First-principles data

V3O5 (Cm, no. 8); r2SCAN+U; maximum magnetic moment on an individual atom: 1.45 μB; μ_0M_s: 0.65 T; min(E_non-FM) − EFM: 8 meV per magnetic atom; vs experiment: V3O5 (P2/c): ordered moment = 1.28 μB (for V, the largest among four V sites, at 1.5 K, by neutron diffraction, on a powder)
RhWO4 (Cmmm, no. 65); r2SCAN+U; maximum magnetic moment on an individual atom: 0.44 μB; μ_0M_s: 0.00 T
EuSiB2O6 (P1, no. 1); r2SCAN meta-GGA (remark: the magnetic order is undecided); maximum magnetic moment on an individual atom: 6.80 μB; μ_0M_s: 0.80 T; min(E_non-FM) − EFM: 0.0 meV per magnetic atom
Na3CrF6 (R3, no. 146); r2SCAN+U (remark: the magnetic order is undecided); maximum magnetic moment on an individual atom: 2.41 μB; μ_0M_s: 0.28 T; min(E_non-FM) − EFM: 0.0 meV per magnetic atom
Fe3UO6 (R-3, no. 148); r2SCAN+rVV10 (remark: the magnetic order is undecided); maximum magnetic moment on an individual atom: 3.74 μB; μ_0M_s: 1.16 T; min(E_non-FM) − EFM: 3 meV per magnetic atom
Fe4HfN5 (I-4, no. 82); r2SCAN meta-GGA; maximum magnetic moment on an individual atom: 3.18 μB; μ_0M_s: 0.00 T; absolute value of the spin polarization at EF: 0.0 %; min(E_non-FM) − EFM: -494.3 meV per magnetic atom
CrO(AsO4) (P4/n); r2SCAN+U; maximum magnetic moment on an individual atom: 0.83 μB; μ_0M_s: 0.14 T; min(E_non-FM) − EFM: 1 meV per magnetic atom
Na2NiRhGe2 (P-4m2, no. 115); r2SCAN meta-GGA (remark: the magnetic order is undecided); maximum magnetic moment on an individual atom: 0.19 μB; μ_0M_s: 0.00 T; absolute value of the spin polarization at EF: 0.0 %; min(E_non-FM) − EFM: -0.2 meV per magnetic atom
Sc6FeZn2 (I4/mmm, no. 139); DFT (PBEsol) (remark: the magnetic order is undecided); maximum magnetic moment on an individual atom: 0.10 μB; μ_0M_s: 0.02 T; absolute value of the spin polarization at EF: 13 %; min(E_non-FM) − EFM: 2 meV per magnetic atom
PbCuF4 (R-3, no. 148); DFT (PBE); maximum magnetic moment on an individual atom: 0.70 μB; μ_0M_s: 0.11 T; min(E_non-FM) − EFM: 5 meV per magnetic atom
CoIBr (I4122, no. 98); r2SCAN+U+rVV10; maximum magnetic moment on an individual atom: 2.56 μB; μ_0M_s: 0.00 T; min(E_non-FM) − EFM: -33.4 meV per magnetic atom
KNp2O7 (Cmcm); r2SCAN meta-GGA; maximum magnetic moment on an individual atom: 0.84 μB; μ_0M_s: 0.08 T
CrSI (F-43m, no. 216); r2SCAN+rVV10; maximum magnetic moment on an individual atom: 2.83 μB; μ_0M_s: 0.46 T
antifluorite Li6CoO4; r2SCAN meta-GGA (remark: the magnetic order is undecided); maximum magnetic moment on an individual atom: 2.39 μB; μ_0M_s: 0.36 T
Mn3RhPt4 (Cmmm, no. 65); r2SCAN meta-GGA; maximum magnetic moment on an individual atom: 4.01 μB; μ_0M_s: 0.45 T; absolute value of the spin polarization at EF: 15 %; min(E_non-FM) − EFM: -128 meV per magnetic atom
Na3FeO4 (Pmn21, no. 31); r2SCAN+U; maximum magnetic moment on an individual atom: 2.36 μB; μ_0M_s: 0.00 T; min(E_non-FM) − EFM: -1 meV per magnetic atom
GdHfOs2 (Fm-3m, no. 225); r2SCAN meta-GGA; maximum magnetic moment on an individual atom: 7.03 μB; μ_0M_s: 1.13 T; absolute value of the spin polarization at EF: 11 %; min(E_non-FM) − EFM: 6 meV per magnetic atom
FeNbO4 (Pnc2, no. 30); r2SCAN+rVV10; maximum magnetic moment on an individual atom: 3.85 μB; μ_0M_s: 0.00 T; min(E_non-FM) − EFM: -107 meV per magnetic atom
ZnMn4Fe2O7 (P-1, no. 2); r2SCAN+U; maximum magnetic moment on an individual atom: 4.23 μB; μ_0M_s: 0.00 T; min(E_non-FM) − EFM: -58 meV per magnetic atom
GdYB4C4 (I422, no. 97); r2SCAN meta-GGA; maximum magnetic moment on an individual atom: 6.96 μB; μ_0M_s: 0.80 T; absolute value of the spin polarization at EF: 6 %; min(E_non-FM) − EFM: 1 meV per magnetic atom
LaNb2O6 (Cmmm); r2SCAN meta-GGA (remark: the magnetic order is undecided); maximum magnetic moment on an individual atom: 0.12 μB; μ_0M_s: 0.05 T; absolute value of the spin polarization at EF: 42 %; min(E_non-FM) − EFM: 2 meV per magnetic atom
Co10Ge3O16 (R-3m, no. 166); r2SCAN+U+rVV10; maximum magnetic moment on an individual atom: 2.62 μB; μ_0M_s: 0.47 T; min(E_non-FM) − EFM: -38 meV per magnetic atom
Rb2NiPdF6 (Fm-3m, no. 225); r2SCAN+U; maximum magnetic moment on an individual atom: 1.69 μB; μ_0M_s: 0.00 T; min(E_non-FM) − EFM: -163 meV per magnetic atom
Pr4MgMn3O12 (P-1, no. 2); r2SCAN meta-GGA (remark: 4f moments left out); maximum magnetic moment on an individual atom: 3.38 μB; μ_0M_s: 0.55 T; absolute value of the spin polarization at EF: 100 %; min(E_non-FM) − EFM: 18 meV per magnetic atom